Task: estimate the PBE force theorem result for Cs2AgFeF6 (P4/mmm) (transition: Néel).
Answer: Curie-Weiss temperature ΘCW from force-theorem exchange parameters -291 K

Task: estimate the r²SCAN result for TlCuTh (P63mc).
Answer: cell volume per atom 23.8 Å³ per atom

Task: estimate the GGA-PBE result for 2H-AlAuO2 (P63/mmc) (remark: doubtful).
Answer: lattice parameter c 12.42 Å

Experimentally, unstrained AlCuO2 (delafossite, R-3m) has a thermal conductivity of 3.5 W/(m K) (298 K, bulk material).
Q: What does GGA-PBEsol give for delafossite AlCuO2 (R-3m) ((0001) biaxial strain, ε = -1%)?
A: The lowest zone-center optical phonon frequency (negative if imaginary) is 152.9 1/cm, the lattice thermal conductivity (κxx + κyy + κzz)/3 at room temperature is 69.88 W/m·K, the lattice thermal conductivity perpendicular to the c axis at room temperature is 65.56 W/m·K and the κl,avg (300 K, no isotope scattering) is 70.91 W/m·K.

Q: What does PBEsol, harmonic give for LiUO5B (P1)?
A: The lowest non-acoustic phonon frequency at Γ using the PBEsol functional (negative values denote imaginary modes) is 139 1/cm, the PBEsol wavenumber of the highest mode at q = 0 with no LO-TO correction is 1317 1/cm, the PBEsol frequency of the softest cell-doubling mode (negative values denote imaginary modes) is 41 1/cm, the GGA-PBEsol frequency of the leading phonon instability (negative, 0 if absent) is 0 1/cm, the upper edge of the PBEsol phonon spectrum is 1417 1/cm and the average phonon wavenumber in GGA-PBEsol is 444 1/cm.

Q: What does VASP (PBE) give for MoC on 2.2 nm HfO2 and 1 nm SiO2, cap plane with 2 Y, contact plane with 2 Hf and 2 Ta?
A: The threshold gate voltage is 0.00524 V, the log₁₀ Jg is -6.04 A/cm² and the EWF is 4.23 eV.

Task: estimate the r²SCAN, with polar phonons by Feynman's polaron result for defect chalcopyrite Al2HgSe4 (I-4).
Answer: large-polaron mass m_pol (electrons) 0.226 mₑ

Q: What does PET-MAD-S 1.6 (machine-learned potential) give for Ru2MoTi (P4/mmm) (fixed TiNbRu2 cell) (remark: without LO-TO splitting)?
A: The top zone-centre optical mode is 245 1/cm.

Task: estimate the r²SCAN result for FeCsTe2 (I-4m2).
Answer: density 5.11 g/cm^3 and atomisation energy per atom 3.07 eV/atom

As measured, ZnS (F-43m) has a volume of 19.84 Å³/atom (diffraction).
Q: What does GGA-PBE give for zinc-blende ZnS?
A: The cell volume per atom is 20.2 Å³ per atom.

As measured, CoKO2 (tetragonal, P4/nmm) has a density of 3.65 g/cm³ (powder, directly measured, not X-ray density).
Task: estimate the r²SCAN+U result for CoKO2 (P-3m1).
Answer: density 4.86 g/cm^3

Task: estimate the GGA-PBE result for NbFeNa2O6 (R3).
Answer: density 3.92 g/cm^3, decomposition energy (negative if stable) 46 meV/atom and atomisation energy per atom 5.17 eV/atom

Q: What does r²SCAN give for Al2CeBaO6 (P4/mmm)?
A: The cell volume per atom is 11.0 Å³ per atom.

Q: What does r²SCAN+rVV10 give for BaLiSb (Pnma)?
A: The density is 4.83 g/cm^3, the decomposition energy (negative if stable) is 5 meV/atom and the atomisation energy per atom is 3.36 eV/atom.

As measured, Ge0.25Si0.75 (alloy, amorphous) has a thermal conductivity of 0.76 W/(m K) (film, differential 3-omega).
Task: estimate the GGA-PBEsol result for ordered Ge0.25Si0.75 (P3m1) ((0001) biaxial strain, ε = +0.8%) (remark: doubtful).
Answer: lattice thermal conductivity κL along c at room temperature 39.30 W/m·K

Q: What does r²SCAN+rVV10 give for the (101) surface of PbTi2SnO6 (C2/m)?
A: The surface formation energy is 0.54 J/m^2.

Q: What does r²SCAN+rVV10 give for CuBaSi2P3 (P21/m)?
A: The density is 3.88 g/cm^3, the decomposition energy (negative if stable) is 15 meV/atom and the atomisation energy per atom is 4.39 eV/atom.

Q: What does GGA-PBEsol give for CaAl2Si2-type BaMg2As2 (P-3m1)?
A: The calculated band gap Eg is 1.04 eV.

Task: estimate the r²SCAN+rVV10 result for SnK2GeSb2 (R3m).
Answer: density 4.20 g/cm^3, decomposition energy (negative if stable) 31 meV/atom and atomisation energy per atom 2.87 eV/atom

Q: What does GGA-PBEsol give for stishovite (SiO2) (P42/mnm) (-2.4% uniaxial strain along [110])?
A: The mean transverse normal strain is 0.272 %.

Task: estimate the r²SCAN result for MoNBr (C2/m).
Answer: maximum local moment m_max 0.76 μ_B and magnetisation μ0M 0.00 T

Q: What does r²SCAN give for Na2LiTl2 (I4/mmm)?
A: The cell volume per atom is 26.3 Å³ per atom.

Q: What does GGA-PBEsol give for cristobalite-type BPO4 (I-4)?
A: The lowest zone-center optical phonon frequency (negative if imaginary) is 222.9 1/cm, the lattice thermal conductivity (κxx + κyy + κzz)/3 at room temperature is 48.06 W/m·K, the lattice thermal conductivity perpendicular to the c axis at room temperature is 50.69 W/m·K, the lattice thermal conductivity κL along c at room temperature is 42.80 W/m·K and the κl,avg (300 K, no isotope scattering) is 48.27 W/m·K.

Q: What does HSE03 give for Ga2ScN3 (P3m1)?
A: The calculated smallest valence-to-conduction band gap at the same k-point is 3.366 eV.